DFT results

Rb4Li2BiSb (Amm2), -1.5% uniaxial strain along [001]
functional: HSE12
remark: without LO-TO splitting
highest phonon wavenumber at q = 0 (without LO–TO splitting): 435 cm⁻¹

Zr2Ru3IrSi2Ge (Amm2, no. 38)
functional: PET-OMat-S (machine-learned potential)
remark: without LO-TO splitting
highest phonon wavenumber at q = 0 (without LO–TO splitting): 398 cm⁻¹

MoNi2 (P6/mmm)
functional: HSE
remark: without LO-TO splitting
highest phonon wavenumber at q = 0 (without LO–TO splitting): 316 cm⁻¹

Ca2ZnNi2 (Immm, no. 71), +0.8% biaxial strain in the (100) plane
functional: SevenNet-l3i5 (machine-learned potential)
remark: without LO-TO splitting
highest phonon wavenumber at q = 0 (without LO–TO splitting): 217 cm⁻¹

Ba2SrPbS4 (P2/m, no. 10), on the lattice of Ba2SrPbSe4
functional: r²SCAN
remark: without LO-TO splitting
highest phonon wavenumber at q = 0 (without LO–TO splitting): 211 cm⁻¹

Ti10CdIn (C2/m), -3% uniaxial strain along [100]
functional: HSE
remark: without LO-TO splitting
highest phonon wavenumber at q = 0 (without LO–TO splitting): 287 cm⁻¹

K3SbS4 (Cmc21)
functional: MS2
remark: without LO-TO splitting
highest phonon wavenumber at q = 0 (without LO–TO splitting): 378 cm⁻¹
experimental value: highest zone-centre phonon = 390 cm⁻¹ (powder, Raman)

SrMg2ZnF8 (Cmmm, no. 65)
functional: r²SCAN
remark: without LO-TO splitting
highest phonon wavenumber at q = 0 (without LO–TO splitting): 510 cm⁻¹